First-principles data

Calculations on AgGa3(BO3)4 (R32) with r2SCAN meta-GGA yield a ρ × λ (worst axis) of 266 ×10⁻¹⁶ Ω m² and a degree of transport spin polarisation of -100 %. With r2SCAN meta-GGA, we obtain for alpha-P3N5 (C2/c) (at 600 K) a third- to second-order force ratio F3/F2 in percent at classical thermal displacements of 15, a four-phonon percentage of the total scattering rate of heat-carrying phonons of 34 and a coherence contribution to lattice thermal conductivity in percent of 22. Calculations on B2 CoHf with DFT (PBEsol) (remark: not the ground state) yield a magnetic moment of 0.20 μB per atom. Calculations on BaFe2Se3 (Pnma) with PBE0 (remark: in its own antiferromagnetic order) yield a magnetic moment of 0.00 μB per atom. With r2SCAN meta-GGA, we obtain for Sr2PtO4 (I41/acd) a nearest-neighbour Pt–O distance of 2.01 Å and a nearest-neighbour Sr–O distance of 2.43 Å. Calculations on Heusler MnCo2Si with DFT-LDA yield a cell volume per atom of 10.5 Å³/atom. When MnCo2Si (Fm-3m) is measured, the volume is 11.09 Å³/atom (diffraction). With r2SCAN+U, we obtain for CeAc2CrO6 (Fm-3m) an E_f of -3.23 eV per atom. Calculations on CuNiAlF6 (P-31c) with r2SCAN+U yield a band-gap shift per unit pressure of -43.9 meV/GPa, a computed volumetric deformation potential of the energy gap of 2.77 eV, a computed direct band gap deformation potential ∂Eg,dir/∂ln V of 2.55 eV, a fractional change in magnetic moment per fractional change in volume of 0.07 and a bulk modulus of elasticity of 63.1 GPa. With HSE06 hybrid DFT, we obtain for La3NpO8 (Cmcm) a computed smallest valence-to-conduction band separation at the same k-point of 2.81 eV, a computed band gap with SOC of 2.60 eV and a computed direct gap Eg,dir with spin-orbit coupling included of 2.60 eV. With DFT-LDA, we obtain for galena (PbS) a stiffness matrix element C33 of 162 GPa, a stiffness matrix element C44 of 18.3 GPa and a stiffness matrix element C66 of 18.3 GPa. As measured, it has a C44 of 23 GPa (300 K). Calculations on HfTiTe4 (P2/m) (at 6 GPa) with HSE06+D3(BJ) yield a lowest ω_opt(Γ) (< 0 if imaginary) of 93.37 1/cm. With r2SCAN with HSE06 band edges, we obtain for Se_S in Zn4SeS3 (R3m) (site 3a at 0 0 0.06, in the growth that favours it most) a defect formation energy at the valence band maximum (q = 0) of 0.02 eV. With HSE06 hybrid DFT, we obtain for RaAc2Mn2O7 (I4/mmm) a computed energy gap for one spin direction of 4.70 eV. Calculations on EuGa2Al2 (I4/mmm) with r2SCAN meta-GGA yield a cell volume per atom of 19.9 Å³/atom. Calculations on Nb2Co3Zn (P63/mmc) with r2SCAN meta-GGA yield a magnetic ordering (Curie) temperature of 1030 K, a mean-field estimate of the ordering temperature of 1570 K, a Weiss temperature θW of 1570 K and an energy width of the spin-wave spectrum of 596 meV. With r2SCAN+U, we obtain for NiV2O6 (C2/c) (remark: the magnetic order is undecided) a magnetic moment of 0.22 μB per atom. Calculations on CdSiP2(320) (Pna21) with r2SCAN+rVV10 (remark: may be polar) yield a surface energy per unit area of 0.92 J m-2. With HSE06 hybrid DFT, we obtain for Na2PtH4 (I4/mmm) a computed energy band gap of 3.22 eV. With r2SCAN meta-GGA, we obtain for Ca2RhO4 (Cmmm) a ρ × λ (worst axis) of 958 ×10⁻¹⁶ Ω m². With HSE06 hybrid DFT, we obtain for Cs2KMn3F12(111) (C2/c) (F (out of CsF2) termination above F (out of CsF2) and 2 F, from the bulk band edges) an E_vac − E_VBM of 7.64 eV. Calculations on Ta3W5 (Im-3m) with r2SCAN meta-GGA yield a B0 of 276 GPa. With r2SCAN meta-GGA, we obtain for InAlP2 (P-4m2) (+2% biaxial strain in the (001) plane) a lowest ω_opt(Γ) (< 0 if imaginary) of 110.3 1/cm, a Tr(κL)/3 at 300 K of 36.79 W/(m K), a lattice thermal conductivity κ⊥ (normal to c) at 300 K of 42.12 W/(m K), a lattice thermal conductivity in the c direction at 300 K of 26.13 W/(m K) and an orientation-averaged phonon thermal conductivity at 300 K for isotopically pure material of 36.89 W/(m K). With r2SCAN+rVV10, we obtain for C6H8CaO7 (C2/m) (remark: elastically unstable) a stiffness matrix element C11 of 79.4 GPa, a stiffness matrix element C12 of 28.0 GPa, a stiffness matrix element C13 of 20.4 GPa, a stiffness matrix element C22 of 87.9 GPa, a stiffness matrix element C23 of 16.1 GPa and a stiffness matrix element C33 of 34.3 GPa. With r2SCAN+rVV10 with HSE06 band edges, we obtain for Zr_La in BaLaAuTeSe2 (Cmcm) (remark: further charges may be stable) a ZPL (h⁺ capture at q = 0) of 1.13 eV, a reorganization energy for hole capture by the q = 0 defect of 0.28 eV, an average phonon energy ⟨ħω⟩ for hole trapping at a defect of charge 0 of 18 meV, a Huang–Rhys factor (lower bound) for hole capture in the 0 charge state of 16.0, a ΔEb (classical, nonradiative hole capture, q = 0) of 0.64 eV and an emission maximum assuming radiative hole capture by a center of charge 0 of 0.85 eV.